Computed values

Formula  Symmetry  Functional  Result  measured
Ca2CrTaO6  P2_1/c, no. 14  r2SCAN+U  electron mass parallel to the b-axis 0.72 m_0; a-axis electron effective mass 0.72 m_0; electron effective mass perpendicular to the ab plane 2.3 m_0  -
PbV2O6  P-31m, no. 162  PBEsol  heat of formation -2.1 eV per atom  PbV2O6 (Pnma): formation enthalpy -1842 kJ/mol (room-temperature solution calorimetry)